Simulation summary

1. cubic ordered CoSi0.75Ge1.25 [P-43m, no. 215]: PBEsol mean linear expansion coefficient α at 300 K 11.37 10⁻⁶/K, thermodynamic Grüneisen parameter γ_th at 300 K 1.840, molar heat capacity at constant pressure and 300 K 70.35 J/(mol K), entropy at 298.15 K 83.52 J/(mol K)
2. NbMo [Pm-3m]: PET-OMAD-S (machine-learned potential) mean linear expansion coefficient α at 300 K 6.527 10⁻⁶/K, thermodynamic Grüneisen parameter γ_th at 300 K 1.653, molar heat capacity at constant pressure and 300 K 47.24 J/(mol K), entropy at 298.15 K 61.10 J/(mol K)
3. hexagonal V5WN6 [P-62m, no. 189]: PBEsol mean linear expansion coefficient α at 300 K 4.355 10⁻⁶/K, thermodynamic Grüneisen parameter γ_th at 300 K 1.500, molar heat capacity at constant pressure and 300 K 201.5 J/(mol K), entropy at 298.15 K 135.8 J/(mol K)
4. half-Heusler TiRhSb [F-43m, no. 216]: PBEsol mean linear expansion coefficient α at 300 K 7.104 10⁻⁶/K, thermodynamic Grüneisen parameter γ_th at 300 K 1.624, molar heat capacity at constant pressure and 300 K 70.29 J/(mol K), entropy at 298.15 K 90.57 J/(mol K)
5. rock-salt YP [Fm-3m]: PBEsol mean linear expansion coefficient α at 300 K 8.932 10⁻⁶/K, thermodynamic Grüneisen parameter γ_th at 300 K 1.426, molar heat capacity at constant pressure and 300 K 45.94 J/(mol K), entropy at 298.15 K 54.76 J/(mol K)
6. tetragonal Ti2Pt2SnSi [P-4m2, no. 115]: PET-OMAD-S (machine-learned potential) mean linear expansion coefficient α at 300 K 7.243 10⁻⁶/K, thermodynamic Grüneisen parameter γ_th at 300 K 1.609, molar heat capacity at constant pressure and 300 K 138.78 J/(mol K), entropy at 298.15 K 180.30 J/(mol K)
7. zinc-blende gallium nitride (GaN) [F-43m, no. 216]: r2SCAN mean linear expansion coefficient α at 300 K 3.602 10⁻⁶/K, thermodynamic Grüneisen parameter γ_th at 300 K 0.834, molar heat capacity at constant pressure and 300 K 35.10 J/(mol K), entropy at 298.15 K 31.88 J/(mol K) [measured: GaN (P63mc): linear thermal expansion coefficient = 5.6 10⁻⁶/K, heat capacity = 35.4 J/(mol K) (single crystal, 298 K, DSC), standard entropy = 36.5 J/(mol K) (powder, 298 K, heat-capacity calorimetry)]
8. L12 ZrPt3 [Pm-3m, no. 221]: PBEsol mean linear expansion coefficient α at 300 K 7.896 10⁻⁶/K, thermodynamic Grüneisen parameter γ_th at 300 K 2.377, molar heat capacity at constant pressure and 300 K 98.00 J/(mol K), entropy at 298.15 K 148.84 J/(mol K)
9. cubic Ti4Ir3RhSb4 [P-43m, no. 215]: PET-OMAD-S (machine-learned potential) mean linear expansion coefficient α at 300 K 3.760 10⁻⁶/K, thermodynamic Grüneisen parameter γ_th at 300 K 0.844, molar heat capacity at constant pressure and 300 K 281.5 J/(mol K), entropy at 298.15 K 392.5 J/(mol K)
10. tetragonal BaCaW2O8 [I-4, no. 82]: PET-OMAD-S (machine-learned potential) mean linear expansion coefficient α at 300 K 14.51 10⁻⁶/K, thermodynamic Grüneisen parameter γ_th at 300 K 1.355, molar heat capacity at constant pressure and 300 K 236.0 J/(mol K), entropy at 298.15 K 297.1 J/(mol K)
11. Si7C5 [P31m]: PET-OMAD-S (machine-learned potential) mean linear expansion coefficient α at 300 K 2.957 10⁻⁶/K, thermodynamic Grüneisen parameter γ_th at 300 K 0.746, molar heat capacity at constant pressure and 300 K 181.2 J/(mol K), entropy at 298.15 K 124.7 J/(mol K)
12. cubic MgNi3Sc4 [Im-3m, no. 229]: r2SCAN mean linear expansion coefficient α at 300 K 14.94 10⁻⁶/K, thermodynamic Grüneisen parameter γ_th at 300 K 1.800, molar heat capacity at constant pressure and 300 K 194.96 J/(mol K), entropy at 298.15 K 271.04 J/(mol K)
13. cubic Sc4Ni3PtSb4 [P-43m, no. 215]: PET-OMAD-S (machine-learned potential) mean linear expansion coefficient α at 300 K 9.739 10⁻⁶/K, thermodynamic Grüneisen parameter γ_th at 300 K 1.552, molar heat capacity at constant pressure and 300 K 284.6 J/(mol K), entropy at 298.15 K 382.3 J/(mol K)
14. cubic YSc3S4 [Pm-3m, no. 221]: PBEsol mean linear expansion coefficient α at 300 K 12.59 10⁻⁶/K, thermodynamic Grüneisen parameter γ_th at 300 K 1.926, molar heat capacity at constant pressure and 300 K 187.04 J/(mol K), entropy at 298.15 K 221.84 J/(mol K)
15. fcc calcium (Ca): PET-OMAD-S (machine-learned potential) mean linear expansion coefficient α at 300 K 20.96 10⁻⁶/K, thermodynamic Grüneisen parameter γ_th at 300 K 1.117, molar heat capacity at constant pressure and 300 K 24.82 J/(mol K), entropy at 298.15 K 41.76 J/(mol K) [measured: linear thermal expansion coefficient = 22.3 10⁻⁶/K (α, 293 to 573 K), Grüneisen parameter = 1.16 (from cV/beta extrapolated to 0 K), heat capacity = 26.3 J/(mol K) (273 to 373 K), standard entropy = 9.9 cal/(mol K) (α, 298 K)]